H5NiSr2 [Pmn21, #31] / r2SCAN meta-GGA / lead of parallel spins over the best other order -25 meV per magnetic atom
CoNiSi4 [P4/mmm, #123] / DFT (PBEsol) / resistivity at 300 K of a square wire 8 nm wide 24.6 μΩ cm
Mg5Sn3Sr [P4/mmm, #123], element: Sr / PBEsol, harmonic / lowest optical phonon at Γ (negative if imaginary) by PBEsol 59 cm⁻¹ / highest phonon at Γ without the LO shift by PBEsol 261 cm⁻¹ / lowest phonon among the waves that double the cell (negative if imaginary) by PBEsol 25 cm⁻¹ / most imaginary phonon (negative, or 0 if there is none) by PBEsol 0 cm⁻¹ / top of the phonon spectrum by PBEsol 286 cm⁻¹ / mean phonon frequency by PBEsol 138 cm⁻¹
Cl6O7 [C2, #5] / r²SCAN+D4 / density 2.12 g/cm³
BrCl6Ga2Li [Cc, #9] / r²SCAN+rVV10 / shear modulus 2.9 GPa / Young's modulus 7.7 GPa
AlLa [Pm-3m, #221] / r2SCAN meta-GGA / bulk modulus 51 GPa
cubic antiperovskite CMgNi3, biaxially strained by -1% in the (001) plane / MACE-MPA-0 (machine-learned potential) / volume 10.9 Å³/atom
ordered Ba0.5Sr0.5TeO3 [P1, #1] / r2SCAN meta-GGA / density 5.15 g/cm³ / energy above competing phases 55 meV/atom / cohesive energy 4.59 eV/atom
P2PtRb2 [Cmcm, #63] / r2SCAN meta-GGA / electronic permittivity 7.00
B6CsO12Sb [R3, #146] / r2SCAN meta-GGA / electronic permittivity 2.43
AlRuTi2 [P4/mmm, #123], using the Ti2RuCu cell parameters / r2SCAN meta-GGA / bulk modulus 204 GPa
Y2ZrTc [Pnma] / DFT (PBEsol) / mean linear thermal expansion at 300 K in the full quasi-harmonic approximation by PBEsol 7.4 10⁻⁶/K / share of the other modes' expansion at 300 K that stiffening modes cancel, by PBEsol 0.0 %
alpha-F2Pb, substitutional In on the Pb site, substitution level 1/8 / DFT (PBEsol) / substitution energy 1.27 eV
CdMnO3 [Pnma, #62] / r2SCAN meta-GGA / net magnetic moment 0.00 μB/atom
Se2YZr [R-3m, #166] / r2SCAN meta-GGA / width of the clear window above the lowest plasmon 0.00 eV / width of the hyperbolic range of photon energy 0.00 eV / chroma C* 17 / lightness L* 86 / redness a* 0.00 / yellowness b* 17
Na3O4P [P21, #4] / r2SCAN meta-GGA / density 2.70 g/cm³ / energy above competing phases 15 meV/atom / cohesive energy 4.60 eV/atom; vs measured: Na3O4P (P-421c): cohesive energy 3550.7 kJ/mol (enthalpy of atomisation at 298.15 K)
As2TiV [P-3m1, #164] / r2SCAN meta-GGA / largest atomic moment 1.85 μB / magnetisation 0.00 T / size of the spin polarisation at Fermi level 0.0 % / lead of parallel spins over the best other order -115 meV per magnetic atom
MgNb2S6Ti [Cm, #8] / r2SCAN meta-GGA / density 3.95 g/cm³ / energy above competing phases 62 meV/atom / cohesive energy 5.12 eV/atom / states at Fermi level 0.45 per eV per atom
θ-Al2O3, biaxially strained by +2% in the (001) plane / DFT (PBE) / theoretical smallest direct gap 4.334 eV; vs measured: unstrained Al2O3 (α (sapphire), R-3c): band gap 8.8 eV
hcp Zr / DFT (PBEsol) / resistivity times mean free path, ρλ (along c) 9.374 10⁻¹⁶ Ω m²
anti-rutile NTi2, [110] axis strained uniaxially by +2.4% / DFT-LDA / density of states within about 0.2 eV of the Fermi level 0.482 states/eV per atom / energy relative to the unstrained cell 7.848 meV/atom / uniaxial stress, positive in tension 9.093 GPa
WC-type CTa / DFT (PBEsol) / density 14.13 g/cm³ / mean distance to the nearest neighbour 2.258 Å / lattice constant a 3.027 Å / lattice constant c 2.859 Å / mean distance from the Ta site to its 6 nearest neighbours 2.258 Å; vs measured: CTa (NaCl type, Fm-3m): density 14.53 g/cm³ (theoretical density)
I7SbSe2 [P21/m, #11] / HSE06 hybrid DFT / theoretical least direct gap 1.10 eV
B2Lu2Pu [P-6m2, #187] / DFT (PBE) / density 11.60 g/cm³ / energy above competing phases 75 meV/atom / cohesive energy 5.18 eV/atom / states at Fermi level 1.32 per eV per atom
CuPd2Zn [P4/mmm, #123] / r2SCAN meta-GGA / phonon-limited resistivity at 300 K along the best direction in r2SCAN 3.31 μΩ cm
β-AlCo / rSCAN / volume 11.2 Å³/atom
K2NiF4-type O4Sr2V / r²SCAN+U+rVV10 / theoretical band gap 0.81 eV; vs measured: O4Sr2V (I4/mmm): band gap 0.2 eV (film, optical conductivity)
Fe3Lu2Si [P63/mmc, #194] / DFT (PBE) / largest atomic moment 1.82 μB / magnetisation 0.00 T / size of the spin polarisation at Fermi level 0.0 % / lead of parallel spins over the best other order -26 meV per magnetic atom
CuBe2BS4 [Pc], temperature: 300, bands: hse06, carriers: holes, doping: 19 / derived from HSE06 and from r²SCAN's bands fitted to HSE06's (with spin-orbit coupling) / theoretical band gap with spin-orbit coupling 3.37 eV
Cu2H2Pd [P-3m1, #164], pair: Cu Pd / a learned potential, in random cells that it relaxed and DFT didn't / ordering energy by a learned potential, in cells that it relaxed and DFT didn't -26 meV per atom
InLi3O3 [P-31c, #163] / HSE06 hybrid DFT / theoretical least direct gap 4.77 eV
C4Nb2TaV [I-4m2, #119] / DFT (PBEsol) / elastic constant C33 704.5 GPa / elastic constant C44 176.7 GPa / Poisson's ratio (Hill average) 0.228 / longitudinal speed of sound in a polycrystal 8.152 km/s / transverse speed of sound in a polycrystal 4.841 km/s / elastic Debye temperature 728.5 K